First-principles data

When Nb₂Au in Fmmm is calculated with r²SCAN, the unscreened Drude plasma frequency ħω_p is 5.70 eV, the minimum unscreened ħω_p over polarizations is 4.50 eV, the energy of the lowest plasmon mode is 12.55 eV, the LSPR quality factor −ε′/ε″ (λ = 633 nm) is 0.25, the solar absorptance of an opaque sample is 35 % and the daylight transmission at 10 nm thickness is 18 %.
When Mg₂In₂Sn₃ in Cmmm is calculated with r²SCAN, the unscreened Drude plasma frequency ħω_p is 7.66 eV, the minimum unscreened ħω_p over polarizations is 6.49 eV, the energy of the lowest plasmon mode is 12.31 eV, the LSPR quality factor −ε′/ε″ (λ = 633 nm) is 1.5, the solar absorptance of an opaque sample is 14 % and the daylight transmission at 10 nm thickness is 13 %.
We ran r²SCAN on Ti₃Ta₄Nb₄ in C2/m and found that its unscreened Drude plasma frequency ħω_p is 4.69 eV, its minimum unscreened ħω_p over polarizations is 4.12 eV, its energy of the lowest plasmon mode is 10.08 eV, its LSPR quality factor −ε′/ε″ (λ = 633 nm) is 0.45, its solar absorptance of an opaque sample is 33 % and its daylight transmission at 10 nm thickness is 32 %.
We ran r2SCAN+rVV10 on SrLaI₄ in C2/c and found that its unscreened Drude plasma frequency ħω_p is 1.60 eV, its minimum unscreened ħω_p over polarizations is 0.07 eV, its energy of the lowest plasmon mode is 1.04 eV, its onset of interband transitions is 1.15 eV, its width of the transparency window above the plasmon is 0.12 eV and its solar absorptance of an opaque sample is 81 %.
When CaZn₁₀Ga₂ in Fmmm is calculated with r²SCAN, the unscreened Drude plasma frequency ħω_p is 5.88 eV, the minimum unscreened ħω_p over polarizations is 5.13 eV, the energy of the lowest plasmon mode is 12.26 eV, the LSPR quality factor −ε′/ε″ (λ = 633 nm) is 0.74, the solar absorptance of an opaque sample is 23 % and the daylight transmission at 10 nm thickness is 11 %.
We ran r²SCAN on FeCoAl2 in P4/mmm and found that its unscreened Drude plasma frequency ħω_p is 4.61 eV, its minimum unscreened ħω_p over polarizations is 4.34 eV, its solar absorptance of an opaque sample is 47 %, its daylight transmission at 10 nm thickness is 32 % and its ⟨ε2^inter⟩ (800–2500 nm) is 20.
We ran r²SCAN on DyRh₃B in Pm-3m and found that its unscreened Drude plasma frequency ħω_p is 3.68 eV, its energy of the lowest plasmon mode is 13.63 eV, its solar absorptance of an opaque sample is 48 %, its daylight transmission at 10 nm thickness is 16 % and its ⟨ε2^inter⟩ (800–2500 nm) is 14.
We ran r2SCAN+rVV10 on Sr₂Ag₄Sb₃As in P-4m2 and found that its unscreened Drude plasma frequency ħω_p is 3.96 eV, its minimum unscreened ħω_p over polarizations is 1.60 eV, its energy of the lowest plasmon mode is 12.13 eV, its solar absorptance of an opaque sample is 50 % and its hyperbolic spectral bandwidth Δ(ħω) is 0.80 eV.
We ran r²SCAN on Nb₂MnRu in P4/mmm and found that its unscreened Drude plasma frequency ħω_p is 4.52 eV, its minimum unscreened ħω_p over polarizations is 3.73 eV, its energy of the lowest plasmon mode is 10.73 eV, its solar absorptance of an opaque sample is 40 %, its daylight transmission at 10 nm thickness is 11 % and its hyperbolic spectral bandwidth Δ(ħω) is 0.00 eV.
We ran r²SCAN on TbCo₉Si₄ in I4/mcm and found that its unscreened Drude plasma frequency ħω_p is 2.43 eV, its minimum unscreened ħω_p over polarizations is 2.29 eV, its energy of the lowest plasmon mode is 18.75 eV, its LSPR quality factor −ε′/ε″ (λ = 633 nm) is 0.19, its solar absorptance of an opaque sample is 41 % and its daylight transmission at 10 nm thickness is 26 %.
We ran r²SCAN on HfNb₆Mo₂ in C2/m and found that its unscreened Drude plasma frequency ħω_p is 5.56 eV, its minimum unscreened ħω_p over polarizations is 4.78 eV, its energy of the lowest plasmon mode is 10.58 eV, its LSPR quality factor −ε′/ε″ (λ = 633 nm) is 0.14, its solar absorptance of an opaque sample is 33 % and its daylight transmission at 10 nm thickness is 19 %.
We ran r²SCAN on Nb₃CuN in Cmcm and found that its unscreened Drude plasma frequency ħω_p is 3.11 eV, its minimum unscreened ħω_p over polarizations is 2.77 eV, its energy of the lowest plasmon mode is 18.82 eV, its solar absorptance of an opaque sample is 42 %, its daylight transmission at 10 nm thickness is 18 % and its hyperbolic spectral bandwidth Δ(ħω) is 0.00 eV.
When LaAu₂Ga₂ in I4/mmm is calculated with r²SCAN, the unscreened Drude plasma frequency ħω_p is 5.60 eV, the minimum unscreened ħω_p over polarizations is 5.28 eV, the energy of the lowest plasmon mode is 12.19 eV, the LSPR quality factor −ε′/ε″ (λ = 633 nm) is 0.23, the solar absorptance of an opaque sample is 36 % and the daylight transmission at 10 nm thickness is 30 %.
We ran r2SCAN+rVV10 on La8Ge3Te4S in R-3m and found that its unscreened Drude plasma frequency ħω_p is 2.90 eV, its minimum unscreened ħω_p over polarizations is 2.76 eV, its energy of the lowest plasmon mode is 0.80 eV, its width of the transparency window above the plasmon is 0.00 eV, its solar absorptance of an opaque sample is 66 % and its daylight transmission at 10 nm thickness is 49 %.
We ran r²SCAN on Y₃Mg₃IrCuAl in P-6 and found that its unscreened Drude plasma frequency ħω_p is 3.26 eV, its minimum unscreened ħω_p over polarizations is 2.56 eV, its energy of the lowest plasmon mode is 13.10 eV, its LSPR quality factor −ε′/ε″ (λ = 633 nm) is 0.37, its solar absorptance of an opaque sample is 37 % and its daylight transmission at 10 nm thickness is 27 %.
When BaScMg₄ in F-43m is calculated with r²SCAN, the unscreened Drude plasma frequency ħω_p is 3.14 eV, the energy of the lowest plasmon mode is 9.89 eV, the solar absorptance of an opaque sample is 37 %, the daylight transmission at 10 nm thickness is 23 % and the ⟨ε2^inter⟩ (800–2500 nm) is 41.
When La3PtAg2 in Cmmm is calculated with r²SCAN, the unscreened Drude plasma frequency ħω_p is 3.63 eV, the minimum unscreened ħω_p over polarizations is 3.21 eV, the energy of the lowest plasmon mode is 10.99 eV, the LSPR quality factor −ε′/ε″ (λ = 633 nm) is 0.07, the solar absorptance of an opaque sample is 41 % and the daylight transmission at 10 nm thickness is 31 %.
When Ni in Fm-3m is calculated with r²SCAN, the unscreened Drude plasma frequency ħω_p is 7.79 eV, the energy of the lowest plasmon mode is 5.11 eV, the LSPR quality factor −ε′/ε″ (λ = 633 nm) is 0.58, the solar absorptance of an opaque sample is 26 %, the daylight transmission at 10 nm thickness is 17 % and the ⟨ε2^inter⟩ (800–2500 nm) is 29. In experiments on it, the plasma energy is 4.88 eV (Drude fit by eye to infrared optical constants).
When Ba₃Pd₄Bi₂Sb₂ in P-3m1 is calculated with r2SCAN+rVV10, the unscreened Drude plasma frequency ħω_p is 3.69 eV, the minimum unscreened ħω_p over polarizations is 0.39 eV, the energy of the lowest plasmon mode is 10.71 eV, the solar absorptance of an opaque sample is 51 %, the daylight transmission at 10 nm thickness is 43 % and the hyperbolic spectral bandwidth Δ(ħω) is 0.20 eV.
When SrY2Ga6 in P6/mmm is calculated with r²SCAN, the unscreened Drude plasma frequency ħω_p is 3.69 eV, the energy of the lowest plasmon mode is 13.50 eV, the LSPR quality factor −ε′/ε″ (λ = 633 nm) is 0.17, the solar absorptance of an opaque sample is 51 %, the daylight transmission at 10 nm thickness is 36 % and the hyperbolic spectral bandwidth Δ(ħω) is 0.00 eV.
We ran r²SCAN on TiAgZn₄ in P4/mmm and found that its unscreened Drude plasma frequency ħω_p is 5.01 eV, its minimum unscreened ħω_p over polarizations is 3.82 eV, its energy of the lowest plasmon mode is 13.28 eV, its solar absorptance of an opaque sample is 38 %, its daylight transmission at 10 nm thickness is 18 % and its hyperbolic spectral bandwidth Δ(ħω) is 0.00 eV.
We ran r²SCAN on Sc₃PdS in Cmcm and found that its unscreened Drude plasma frequency ħω_p is 2.42 eV, its minimum unscreened ħω_p over polarizations is 1.54 eV, its energy of the lowest plasmon mode is 12.56 eV, its LSPR quality factor −ε′/ε″ (λ = 633 nm) is 0.30, its solar absorptance of an opaque sample is 49 % and its daylight transmission at 10 nm thickness is 47 %.
When Hf3Cu2Ga4 in C2/m is calculated with r²SCAN, the unscreened Drude plasma frequency ħω_p is 3.79 eV, the minimum unscreened ħω_p over polarizations is 3.12 eV, the energy of the lowest plasmon mode is 16.43 eV, the solar absorptance of an opaque sample is 48 %, the daylight transmission at 10 nm thickness is 28 % and the hyperbolic spectral bandwidth Δ(ħω) is 0.00 eV.
When YbFe4P12 in Im-3 is calculated with r²SCAN, the unscreened Drude plasma frequency ħω_p is 1.36 eV, the energy of the lowest plasmon mode is 21.95 eV, the solar absorptance of an opaque sample is 58 %, the daylight transmission at 10 nm thickness is 27 % and the ⟨ε2^inter⟩ (800–2500 nm) is 8.8.